Computed values

La3YTi4O14 (R-3m)
functional: r²SCAN
shear modulus: 97.8 GPa
modulus of elasticity in tension: 251 GPa
Poisson ratio (ν): 0.28
theoretical density: 5.53 g/cm³
bulk modulus: 192 GPa
universal elastic anisotropy (AU): 0.03

Rh2Sn3 (P63/mmc)
functional: PBEsol
volume per atom: 20.1 Å3/atom

orthorhombic LaGaAl2 (Cmcm, no. 63)
functional: r²SCAN
imaginary part of the interband dielectric function at 0.5 eV: 35
imaginary part of the interband dielectric function at 0.75 eV: 34
imaginary part of the interband dielectric function at 1 eV: 40
imaginary part of the interband dielectric function at 1.25 eV: 37
imaginary part of the interband dielectric function at 1.5 eV: 41
imaginary part of the interband dielectric function at 2 eV: 29

orthorhombic YSiNO2 (Imma, no. 74)
functional: r²SCAN
direction-averaged hole mass mh (harmonic mean): 0.623 m_0

epsilon-FeO(OH) (Pmn21, no. 31)
functional: r²SCAN+U
Fe-projected ⟨ωph⟩: 247 1/cm
O-projected ⟨ωph⟩: 444 1/cm
H-projected ⟨ωph⟩: 1673 1/cm

monoclinic AgIn5Te8 (C2, no. 5)
functional: HSE06
computed min. direct gap: 0.90 eV
computed band gap in the presence of spin-orbit coupling: 0.71 eV
computed Eg^dir (with SOC): 0.71 eV
experiment: AgIn5Te8 (alloy, I-42m): band gap 0.99 eV (UV-vis absorption)

orthorhombic Ba2GeO4 (Pnma, no. 62)
functional: r²SCAN
E_f: -2.65 eV atom⁻¹

NbFeRh6 (P4/mmm)
functional: r²SCAN
imaginary part of the interband dielectric function at 0.5 eV: 76
imaginary part of the interband dielectric function at 0.75 eV: 69
imaginary part of the interband dielectric function at 1 eV: 65
imaginary part of the interband dielectric function at 1.25 eV: 57
imaginary part of the interband dielectric function at 1.5 eV: 50
imaginary part of the interband dielectric function at 2 eV: 47

TaV5Pt2 (P-4m2)
functional: r²SCAN
maximum sphere-projected spin moment: 0.92 Bohr magnetons
mean spin-splitting energy over the uppermost 1 eV of the occupied bands: 0.015 eV
average spin splitting in the lowest 1 eV of unoccupied states: 0.033 eV
maximum spin polarisation of the current: 6 %

orthorhombic Zr3Zn5 (Amm2, no. 38)
functional: r²SCAN
unscreened plasma frequency: 3.21 eV
RMS Fermi velocity: 3.74 ×10⁵ m/s
ρλ: 19.4 ×10⁻¹⁶ Ω m²
lowest free-carrier plasma energy: 2.89 eV
plasma frequency along the direction where it is highest: 3.64 eV
electrical resistivity times electron mean free path (ρ·λ) for transport along the best axis: 15.1 ×10⁻¹⁶ Ω m²

rhombohedral Mg4Pd3Au (R-3m, no. 166), (01-18) surface plane, Mg4Pd3Au-terminated, with Mg4Pd3Au beneath
functional: r²SCAN
E_surf: 1.11 J/m2

trigonal Sr3Al2TaO9 (P-3m1, no. 164)
functional: r²SCAN
NN Al–O separation: 1.91 Å
NN Ta–O separation: 1.97 Å
NN Sr–O separation: 2.68 Å

hexagonal RbKRh2O4 (P-6m2, no. 187)
functional: r²SCAN
energy spacing of the two uppermost valence bands: 0.01 eV

SrPdF5 (C2/c)
functional: r²SCAN
number of electrons in occupied 4d states per Pd atom: 7.9
occupied Pd 4d band center relative to the valence band maximum: -3.07 eV
number of electrons in occupied 2p states per F atom: 5.6
occupied F 2p band center relative to the valence band maximum: -3.97 eV

monoclinic Ba2Y3Sn4 (P21/c, no. 14)
functional: r²SCAN
DOS(EF): 0.21 per eV per atom

monoclinic CuRhF5 (C2/c, no. 15)
functional: HSE06
largest unsigned sphere-projected magnetic moment among copper sites: 0.82 Bohr magnetons